Crystal; Space group; System; measured; Functional; Remark; Result
C7H3Li2NO4; C2/c; -; -; r2SCAN+rVV10; -; "average atomic basin volume of lithium from Bader analysis 3.1 Å³; average atomic basin volume of carbon from Bader analysis 8.6 Å³; average atomic basin volume of oxygen from Bader analysis 17.4 Å³; average atomic basin volume of nitrogen from Bader analysis 16.5 Å³; average atomic basin volume of hydrogen from Bader analysis 6.2 Å³"
Cu2O(SO4); Pnnm; -; -; r2SCAN+U; -; "principal EFG component V_zz at the S site 2.70 ×10²¹ V/m²; η_Q(S) 0.88; unsigned quadrupole coupling constant (QCC) of S 4.53 MHz; max. NQR freq. (S) 2.54 MHz"
ordered LaSn0.25Ge0.75; Cm; -; -; DFT (PBEsol); without LO-TO splitting; maximum zone-center phonon frequency (no LO-TO splitting) 173 cm-1
MnPd5S (manganese palladium sulfide); P4/mmm; -; -; r2SCAN meta-GGA; -; bulk modulus B 156 GPa
CuInO(PO4); Pnma; -; -; r2SCAN meta-GGA; -; "B/G 2.63; longitudinal sound velocity 6.54 km s⁻¹; transverse acoustic velocity 3.29 km s⁻¹; Debye-averaged speed of sound 3.69 km s⁻¹; θ_D 481 K; κ_min 1.4 W/(m·K)"
Mg2Rh4InGe; P4/mmm; -; -; r2SCAN meta-GGA; -; "ε_2 at 3 eV excluding the intraband (Drude) term 12; ε_2 at 5 eV excluding the intraband (Drude) term 8.8"
Th-Bi compound ThBi; R-3m; under uniaxial strain of +2% in the [0001] direction; -; DFT-LDA; -; "N(E) within ~0.2 eV of E_F 1.023 states/eV per atom; average Fermi velocity 5.786 10⁵ m/s"
orthorhombic GeSe(100)/orthorhombic Te2SO7(110); -; -; -; r2SCAN+rVV10; -; "work of separation per unit area 0.31 J m-2; minimum atom–atom distance between film and substrate 2.51 Å; interface dipole Δ -0.52 eV"
NiRh2Ir8; C2/m; -; -; r2SCAN meta-GGA; -; net magnetic moment μ 0.0 μB per atom
BaAg3Ge; I4mm; -; -; HISS; -; calculated band gap 0.0 eV
FeCoCu2Be3; I4mm; double counting: fixed, bands: r2scan, kelvin: 600; -; r2SCAN+DMFT at 600 K with a fixed double counting; -; magnetic-ion PDOS normalized to the total DOS at the poorer DMFT gap edge (0 when the gap is absent or determined by a wide band) 0.00 %
Al2TaSbO8; Imm2; -; -; r2SCAN+rVV10; -; formation enthalpy -2.8 eV per atom
RuPtGa2; P4/mmm; -; -; r2SCAN meta-GGA; -; average volume per atom 14 A^3/atom
OCl2; I41/amd; external pressure of 1 GPa; -; GLLB-SC; -; conduction-band effective mass 1.23 m_e
CrV2Se4S2; P3m1; -; -; r2SCAN+rVV10; "has imaginary modes; without LO-TO splitting"; maximum zone-center phonon frequency (no LO-TO splitting) 366 cm-1
ordered K0.75Na0.25Si; P21/c; -; -; r2SCAN meta-GGA; -; "pressure coefficient of the band gap dE_g/dP 50.2 meV/GPa; calculated band-gap deformation potential dE_g/d ln V -0.92 eV; calculated V(∂E_g^dir/∂V) -0.38 eV; bulk modulus −V(∂P/∂V) 18.4 GPa"
Hf2PtSi2 (hafnium platinum silicide); P4/mbm; -; -; r2SCAN+SOC; -; N(E) within ~0.2 eV of E_F 0.397 states/eV per atom
Hf2PtPd; Amm2; -; -; MACE-MPA-0 (machine-learned potential); -; average volume per atom 19 A^3/atom
Sr-Pt-Ga-Al compound Sr2PtGa3Al4; P-4m2; -; -; r2SCAN meta-GGA; -; "Al 3p orbital occupancy per atom 2.2; centroid of the occupied Al 3p PDOS (E_F = 0) -3.40 eV"
Sc-Cu-Ga compound Sc2Cu2Ga3; Cmcm; -; -; r2SCAN meta-GGA; -; "Ga 4p orbital occupancy per atom 2.7; centroid of the occupied Ga 4p PDOS (E_F = 0) -2.66 eV"
ZnCN2; I-42d; -; volume = 13.16 Å³/atom (293 K, diffraction); r2SCAN, at 300 K with vibrations; -; phonon-corrected volume V at 300 K from the r2SCAN meta-GGA 13.13 A^3/atom
Na2Mn2Se3 (sodium manganese selenide); C2/c; -; -; HSE06 hybrid DFT; -; calculated smallest direct gap 2.99 eV
YIn2Ga2P5 (yttrium indium gallium phosphide); Immm; -; -; r2SCAN meta-GGA; -; calculated band gap 0.0 eV
hexagonal La2O3; -; complex of Y incorporated on the La sublattice and N incorporated on the O sublattice; -; HSE06 hybrid DFT; the host may rearrange around N_O–Y_La(+2); "ε(0/+2) − E_v 2.10 eV; E_c − ε(0/+2) 3.20 eV"